Computed values

When MgCdPd3Si in R3m, rhombohedral (uniaxial ε_[1-100] = +1.6%, ε⊥ = 0) is calculated with r²SCAN, the mean NN distance is 2.572 Å, the minimum first-shell distance around Si is 2.454 Å and the longest Si bond length in the first coordination shell is 2.467 Å.

When a configurationally random alloy of ZrxMo1−xS2 (x = 0.762) in P-3m1, trigonal is calculated with r²SCAN+rVV10, the mean magnitude of ms(Mo) inside atomic spheres is 0.70 μ_B.

When GaMo4S8 in F-43m is calculated with r²SCAN-L, the magnetic moment per atom is 0.08 μB per atom.

When ScRh2Cu in P4/mmm is calculated with r²SCAN, the 400–700 nm absorption cross section per volume of a sphere in water in the small-particle limit is 12 μm²/μm³ and the 700–1350 nm absorption cross section per volume of a sphere in water in the small-particle limit is 5.2 μm²/μm³.

We ran HSE on Tl2PdBr4 in P4/mmm, tetragonal (remark: doubtful) and found that its computed widest gap in the density of states around EF is 1.672 eV.

When hole self-trapping in stannic sulfide in R-3m, rhombohedral is calculated with r²SCAN+rVV10 (remark: no self-trapped carrier was found), the self-trapping energy EST is 0.00 eV.

We ran r²SCAN on Ag2PtCl2F4 in C2/m, monoclinic and found that its energy above the convex hull is 22 meV atom⁻¹, its atomisation energy per atom is 3.12 eV/atom, its crystal density is 6.45 g/cc and its E_form (SOC) is -1.182 eV/atom.

We ran GGA-PBEsol on Rb2KTeH in P4/mmm (+3% uniaxial strain along [100]) (remark: without LO-TO splitting) and found that its top zone-centre optical mode is 698 cm^-1.

We ran r²SCAN on Ba2RuCdN in P4/mmm, tetragonal and found that its density of states within about 0.2 eV of the Fermi energy is 0.516 states/eV per atom, its Voigt–Reuss–Hill shear modulus is 28.19 GPa, its Young's modulus (Voigt–Reuss–Hill average) is 72.79 GPa, its second-order elastic constant C11 is 93.72 GPa, its second-order elastic constant C12 is 12.35 GPa and its second-order elastic constant C13 is 30.07 GPa.

When CsUO3Br in P21/m, monoclinic is calculated with r²SCAN+rVV10, the computed Eg is 2.12 eV.

We ran r²SCAN with HSE06 band edges on P_{Si} in Y3CuSiS7 in P63, hexagonal (growth conditions giving the lowest defect formation energy) (remark: further charges may be stable) and found that its defect formation enthalpy with the Fermi energy at midgap is 0.32 eV.

We ran B1WC on Ba2CaMoO6 in C2/m, monoclinic and found that its computed widest gap in the density of states around EF is 3.489 eV and its computed energy separation between the highest filled and lowest empty states is 3.489 eV.

We ran r²SCAN+rVV10 on Sc2PdCuAl4 (010) in Amm2, orthorhombic (10.3-Å-thick slab) and found that its density of states within about 0.2 eV of the Fermi energy is 0.435 states/eV per atom.

When Sr2SnSbAs (10-1) in P21/m, monoclinic (top layer Sn, then Sb, from the bulk band edges) is calculated with r²SCAN+rVV10, the conduction band minimum below the vacuum level is 3.21 eV.

When BaSi6ON8 in Imm2, orthorhombic is calculated with derived from HSE06, and from the study of self-trapping (r²SCAN, with the carrier's self-interaction removed), with any spin-orbit correction, the computed separation of the self-trapped hole level from the CBM (any SOC correction included in the gap) is 4.20 eV.

We ran r²SCAN on La2GeS5 in P21/c, monoclinic and found that its electron Fröhlich parameter αe is 2.52, its polaronic binding energy of a conduction electron is 81 meV, its polaronic electron mass is 2.8 m_0, its hole Fröhlich coupling constant is 2.02, its stabilisation energy of the hole polaron is 64 meV and its effective mass of the hole polaron is 1.5 m_0.

When CoAl(110) on LiF(110) (rock salt structure) is calculated with r²SCAN+rVV10 with HSE06 band edges, the φBn is 5.81 eV.

When pentavanadium octasulfide in C2/m, monoclinic is calculated with GGA-PBEsol, the density of states within about 0.4 eV of the Fermi energy is 0.662 states/eV per atom, the near-EF spin polarization is 18.52 % and the maximum local spin moment is 1.364 μ_B. Experimentally, it has an ordered moment of 1.5 μB (for V, neutron diffraction).

We ran derived from HSE06, and from the study of a defect (r²SCAN, against HSE06's band edges, with one trapped carrier's self-interaction removed) on Li_{Cd} in NaCd2AlO4 in Pmn21, orthorhombic and found that its energy separation between the dopant's acceptor level and the closer band edge is 1.22 eV.

When P_{F} in SrZnPF in P4/nmm, tetragonal (growth conditions giving the lowest defect formation energy) is calculated with r²SCAN with HSE06 band edges, the defect formation enthalpy with the Fermi energy at midgap is 3.17 eV.

When Se vacancy in Ag2SnTe2Se in Cmc21 (in the growth that favours it most) is calculated with r²SCAN+rVV10 with HSE06 band edges, the formation energy (charge 0, Fermi level at VBM) is 1.82 eV, the formation energy (charge -1, Fermi level at VBM) is 1.93 eV and the formation energy (charge -2, Fermi level at VBM) is 2.15 eV.

We ran HSE06 + spin-orbit coupling on holes in silver(I) selenate in Fddd, orthorhombic and found that its maximum power factor divided by relaxation time at 300 K is 20 ×10¹⁰ W/(m K² s), its maximum power factor divided by relaxation time at 600 K is 25 ×10¹⁰ W/(m K² s) and its maximum power factor divided by relaxation time at 900 K is 26 ×10¹⁰ W/(m K² s).

We ran r²SCAN on Sr2YPd4Ge3 in P-4m2, tetragonal and found that its bulk modulus B is 85 GPa.

When Li2BaY2ZrTe5 in P3m1, trigonal is calculated with r²SCAN, the largest site-resolved magnetic moment is 0.91 μ_B, the magnetisation μ0M is 0.00 T, the Fermi-level spin polarization magnitude is 0.00 % and the ferromagnetic stabilization energy relative to the lowest competing magnetic order is -62.7 meV per magnetic atom.

When NbRuCoAl in F-43m, cubic is calculated with r²SCAN, the density of states within about 0.4 eV of the Fermi energy is 0.393 states/eV per atom, the near-EF spin polarization is 92.01 % and the maximum local spin moment is 1.194 μ_B.

We ran r²SCAN+rVV10 on rhombohedral MoS2(0001) deposited on Cu2ZnSiTe4(110) and found that its interface separation energy is 0.27 J/m², its shortest interfacial contact distance is 2.25 Å and its interface dipole Δ is 0.01 eV.

We ran r²SCAN on LaNi3Pt2 in Cmmm, orthorhombic and found that its magnitude of ms(Ni) with SOC is 0.53 μ_B, its magnitude of ms(Pt) with SOC is 0.14 μ_B and its total spin mag. moment incl. SO coupling is 1.53 μB per formula unit.

We ran r²SCAN+rVV10 on Fm-3m SrO(100) on Pnma Sr3GeO(010) and found that its shortest interfacial contact distance is 2.38 Å and its interface dipole Δ is -1.00 eV.

We ran r²SCAN+U+rVV10 on FrTiBr3 in C2/m and found that its stiffness matrix element C11 is 33.8 GPa, its stiffness matrix element C12 is 11.1 GPa, its stiffness matrix element C13 is 7.5 GPa, its stiffness matrix element C22 is 34.3 GPa, its stiffness matrix element C23 is 7.5 GPa and its stiffness matrix element C33 is 43.8 GPa.

When Y2CmN3 in P-3m1 is calculated with r²SCAN, the density of electronic states at εF is 0.036 per eV per atom.

We ran HSE on K3AcNb2O8 in P-3m1, trigonal and found that its computed Eg is 5.63 eV.

When BaCoNpO6 in P312 is calculated with r²SCAN+U, the magnitude of the O quadrupole coupling constant is 3.36 MHz and the O NQR frequency ν_NQR (highest line) is 0.917 MHz.